Simulation summary

Formula, Symmetry, System, Functional, Remark, Result, observed
wurtzite ZnS, P63mc, "+3% biaxial strain in the (0001) plane, other dimensions held", PBEsol+D3(BJ), -, hole conductivity effective mass (directional harmonic mean) 0.394 m_e; energy relative to the unstrained structure 18.98 meV per atom; average in-plane stress (σ_xx + σ_yy)/2 (tensile > 0) 5.183 GPa, "unstrained ZnS (P63mc): hole mass 1.4 m_e (along c, top)"
NaTaN2, R-3m, -0.8% biaxial strain in the (11-20) plane, PBEsol, doubtful, hole conductivity effective mass (directional harmonic mean) 0.347 m_e, -
Cs2LiAgCl4, P4mm, -, PW91, -, hole conductivity effective mass (directional harmonic mean) 1.570 m_e, -
HfSnS3O, Cm, "+3.6% uniaxial strain along [010], other dimensions held", r²SCAN, -, hole conductivity effective mass (directional harmonic mean) 1.217 m_e; energy relative to the unstrained structure 12.11 meV per atom; applied uniaxial stress (σ > 0 for tension) 5.052 GPa, -
InBN2, P-4m2, -, PBE, -, hole conductivity effective mass (directional harmonic mean) 0.270 m_e, -
Na2HgO2, I4/mmm, -4.5% biaxial strain in the (001) plane, PBE+D3, doubtful, hole conductivity effective mass (directional harmonic mean) 1.844 m_e, -
spinel magnesium orthogermanate, -, +2.25% biaxial strain in the (001) plane, LDA, doubtful, hole conductivity effective mass (directional harmonic mean) 0.896 m_e, -
GaBAs2, R3m, -, PBEsol, doubtful: the gap is so narrow that the bands may be inverted, hole conductivity effective mass (directional harmonic mean) 0.139 m_e, -
NaInO2, P63/mmc, -, PBE, doubtful, hole conductivity effective mass (directional harmonic mean) 1.902 m_e, -
cubic BAs, F-43m, +4.5% uniaxial strain along [111], SCAN, -, hole conductivity effective mass (directional harmonic mean) 0.242 m_e; energy relative to the unstrained structure 27.69 meV per atom; applied uniaxial stress (σ > 0 for tension) 14.01 GPa, -
ordered Ga0.5Al0.5P, P-4m2, -2% biaxial strain in the (001) plane, r²SCAN, -, hole conductivity effective mass (directional harmonic mean) 0.294 m_e; energy relative to the unstrained structure 7.652 meV per atom; average in-plane stress (σ_xx + σ_yy)/2 (tensile > 0) -3.066 GPa, -
B2PSb, P-4m2, at 6 GPa, PBEsol, -, hole conductivity effective mass (directional harmonic mean) 0.238 m_e, -
AlB7N8, Cmm2, -3% uniaxial strain along [001], GFN1-xTB (tight binding), doubtful: it relaxed to a cell whose proportions differ from the given one's by over 8%, hole conductivity effective mass (directional harmonic mean) 0.976 m_e; energy relative to the unstrained structure 17.08 meV per atom; applied uniaxial stress (σ > 0 for tension) -17.86 GPa, -
HgPbSe2, P3m1, -, WC, -, hole conductivity effective mass (directional harmonic mean) 0.511 m_e, -
trirutile-type magnesium ditantalate, -, -, PBE, -, hole conductivity effective mass (directional harmonic mean) 1.856 m_e, -
W4Se5Te3, P3m1, -, PBE+D3(BJ), -, hole conductivity effective mass (directional harmonic mean) 0.992 m_e, -
CuAu-ordered Ga0.5Al0.5N, -, "+2.4% biaxial strain in the (001) plane, other dimensions held", PBEsol, -, hole conductivity effective mass (directional harmonic mean) 0.488 m_e; energy relative to the unstrained structure 15.95 meV per atom; average in-plane stress (σ_xx + σ_yy)/2 (tensile > 0) 9.427 GPa, -
defect chalcopyrite mercury selenogallate, -, "-3% biaxial strain in the (110) plane, other dimensions held", GLLB-SC, -, hole conductivity effective mass (directional harmonic mean) 0.277 m_e, -
HgFI, P-4m2, -, RPBE+D3, doubtful, hole conductivity effective mass (directional harmonic mean) 1.177 m_e, -
SnO2 (tin(IV) oxide), I-42d, -, mBJ, doubtful, hole conductivity effective mass (directional harmonic mean) 4.445 m_e, -
antifluorite dirubidium sulfide, Fm-3m, -0.8% biaxial strain in the (001) plane, PBE+D3(BJ), doubtful, hole conductivity effective mass (directional harmonic mean) 3.771 m_e, -
ordered Mg0.5Zn0.5Se, P3m1, -, MS2, -, hole conductivity effective mass (directional harmonic mean) 0.397 m_e, -
cubic strontium titanium trioxide, -, -, optB88-vdW, doubtful, hole conductivity effective mass (directional harmonic mean) 1.157 m_e, -
Al6PAs3Sb2, P3m1, -, PBE, -, hole conductivity effective mass (directional harmonic mean) 0.263 m_e, -
3C-carborundum, -, +3.6% shear strain between [001] and [110], PBE, -, hole conductivity effective mass (directional harmonic mean) 0.517 m_e, "unstrained SiC (3C, F-43m): hole mass 0.45 m_e"
cubic perovskite RbZnF3, Pm-3m, -, PBEsol, doubtful, hole conductivity effective mass (directional harmonic mean) 1.094 m_e, -
delta-HAlO2, Pmn21, +3% biaxial strain in the (001) plane, PBE+D3(BJ), doubtful, hole conductivity effective mass (directional harmonic mean) 1.923 m_e, -
HfSi5C6, P3m1, -, GFN1-xTB (tight binding), -, hole conductivity effective mass (directional harmonic mean) 1.946 m_e; Voigt–Reuss–Hill shear modulus 43.17 GPa; Hill Young's modulus E_H 119.7 GPa; stiffness matrix element C11 342.6 GPa; stiffness matrix element C12 108.8 GPa, -
LiBS2, P3m1, -1% uniaxial strain along [0001], rev-vdW-DF2, -, hole conductivity effective mass (directional harmonic mean) 0.871 m_e; energy relative to the unstrained structure 0.590 meV per atom; applied uniaxial stress (σ > 0 for tension) -1.263 GPa, -
α-NaFeO2-type potassium bismuth disulfide, -, on the lattice of TlBiS2, PBEsol, doubtful, hole conductivity effective mass (directional harmonic mean) 1.665 m_e, -
SnGe4SeTe4, Cm, -, rVV10, doubtful: it relaxed to a cell whose proportions differ from the given one's by over 8%, hole conductivity effective mass (directional harmonic mean) 0.230 m_e, -
CaCl2-type calcium dibromide, -, -, PBE, -, hole conductivity effective mass (directional harmonic mean) 2.782 m_e, -